Within MACE-MPA-0 (machine-learned potential), AlZnPO (Pca21, orthorhombic) is found to have a Voigt–Reuss–Hill shear modulus of 34.90 GPa, an E_VRH of 94.14 GPa, a highest Γ-point phonon frequency of the simulation cell of 593.1 1/cm, a Poisson's ratio (Voigt–Reuss–Hill average) of 0.349, a polycrystalline longitudinal elastic wave velocity vl of 6.390 km s⁻¹ and a shear sound speed (polycrystalline) of 3.079 km s⁻¹.

Within PET-OMat-S (machine-learned potential), TaAlCo4Mo2 (P-4m2) is found to have a Voigt–Reuss–Hill shear modulus of 51.38 GPa, an E_VRH of 141.1 GPa, a c11 of 294.6 GPa, a c12 of 89.50 GPa, a c13 of 173.5 GPa and a c33 of 206.8 GPa.

Within CHGNet 0.3.0+D3(BJ) (machine-learned potential), NiLaO6I (P312, trigonal) is found to have a Voigt–Reuss–Hill shear modulus of 33.93 GPa, an E_VRH of 93.50 GPa, a c11 of 187.9 GPa, a c12 of 119.7 GPa, a c13 of 101.2 GPa and a c33 of 146.8 GPa.

Mg2CaH6 (P4/mmm, tetragonal) was studied in PET-OMAD-S (machine-learned potential), where its Voigt–Reuss–Hill shear modulus equals 23.57 GPa, its E_VRH equals 60.00 GPa, its c11 equals 86.31 GPa, its c12 equals 4.99 GPa, its c13 equals 31.01 GPa and its c33 equals 98.28 GPa.

Within DFT (r2SCAN), ZnCdSe2 (R3m) (1 + 1 superlattice) is found to have a Voigt–Reuss–Hill shear modulus of 20.85 GPa, an E_VRH of 55.74 GPa, a Poisson's ratio (Voigt–Reuss–Hill average) of 0.337, a polycrystalline longitudinal elastic wave velocity vl of 3.944 km s⁻¹, a shear sound speed (polycrystalline) of 1.956 km s⁻¹ and a θD from the mean sound velocity of 221.8 K.

Within PET-OMAD-S (machine-learned potential), MgMoAu2 (P4/mmm) is found to have a Voigt–Reuss–Hill shear modulus of 57.64 GPa, an E_VRH of 153.6 GPa, a c11 of 207.4 GPa, a c12 of 114.6 GPa, a c13 of 133.8 GPa and a c33 of 192.7 GPa.

Lu2Hf2O5Se2 (I4/mmm) was studied in MACE-MPA-0 (machine-learned potential), where its Voigt–Reuss–Hill shear modulus equals 55.98 GPa, its E_VRH equals 147.3 GPa, its c11 equals 215.1 GPa, its c12 equals 71.43 GPa, its c13 equals 96.80 GPa and its c33 equals 249.9 GPa.

AgRhPbS4 (Imma) was studied in PET-OMAD-S (machine-learned potential), where its Voigt–Reuss–Hill shear modulus equals 26.61 GPa, its E_VRH equals 71.19 GPa, its Poisson's ratio (Voigt–Reuss–Hill average) equals 0.338, its polycrystalline longitudinal elastic wave velocity vl equals 4.157 km s⁻¹, its shear sound speed (polycrystalline) equals 2.059 km s⁻¹ and its θD from the mean sound velocity equals 250.8 K.

HfSn3O8 (C2/m) was studied in DFT (r2SCAN), where its Voigt–Reuss–Hill shear modulus equals 101.1 GPa, its E_VRH equals 262.0 GPa, its Poisson's ratio (Voigt–Reuss–Hill average) equals 0.296, its polycrystalline longitudinal elastic wave velocity vl equals 6.821 km s⁻¹ and its shear sound speed (polycrystalline) equals 3.672 km s⁻¹.

Within DFT (PBEsol), AgPSnS4 (Imma, orthorhombic) is found to have a Voigt–Reuss–Hill shear modulus of 20.29 GPa, an E_VRH of 55.59 GPa, a Poisson's ratio (Voigt–Reuss–Hill average) of 0.370, a polycrystalline longitudinal elastic wave velocity vl of 4.700 km s⁻¹, a shear sound speed (polycrystalline) of 2.134 km s⁻¹ and a θD from the mean sound velocity of 261.6 K.

Mg2SeTe (P3m1, trigonal) was studied in DFT (PBEsol), where its Voigt–Reuss–Hill shear modulus equals 12.58 GPa, its E_VRH equals 34.24 GPa, its c11 equals 59.60 GPa, its c12 equals 34.49 GPa, its c13 equals 29.86 GPa and its c33 equals 60.46 GPa.

Within DFT (r2SCAN), chalcopyrite magnesium germanium diphosphide is found to have a Voigt–Reuss–Hill shear modulus of 35.73 GPa, an E_VRH of 92.04 GPa, a c11 of 113.8 GPa, a c12 of 51.48 GPa, a c13 of 59.04 GPa and a c33 of 88.05 GPa.

Within PET-OMat-S+D3(BJ) (machine-learned potential), Bi4TeSe5 (Cm, monoclinic) is found to have a Voigt–Reuss–Hill shear modulus of 17.15 GPa, an E_VRH of 44.21 GPa, a highest Γ-point phonon frequency of the simulation cell of 169.4 1/cm, an alloy formation enthalpy from the R-3m parent compounds Bi2Te3 and Bi2Se3 of -3.512 meV atom⁻¹ and a Poisson's ratio (Voigt–Reuss–Hill average) of 0.289.

GaPtV2 (P4/mmm, tetragonal) was studied in MACE-MPA-0 (machine-learned potential), where its Voigt–Reuss–Hill shear modulus equals 60.94 GPa, its E_VRH equals 163.1 GPa, its c11 equals 198.4 GPa, its c12 equals 161.3 GPa, its c13 equals 131.5 GPa and its c33 equals 272.6 GPa.

B8 baria was studied in PET-OMAD-S (machine-learned potential), where its Voigt–Reuss–Hill shear modulus equals 28.13 GPa, its E_VRH equals 74.57 GPa, its c11 equals 108.8 GPa, its c12 equals 68.07 GPa, its c13 equals 30.82 GPa and its c33 equals 165.1 GPa. Experiment gives BaO (Fm-3m) a shear modulus of 35.4 GPa.

Ga2TeS (P63mc) was studied in MACE-MPA-0+D3(BJ) (machine-learned potential), where its Voigt–Reuss–Hill shear modulus equals 16.30 GPa, its E_VRH equals 41.33 GPa, its c11 equals 63.65 GPa, its c12 equals 19.02 GPa, its c13 equals 16.75 GPa and its c33 equals 41.24 GPa.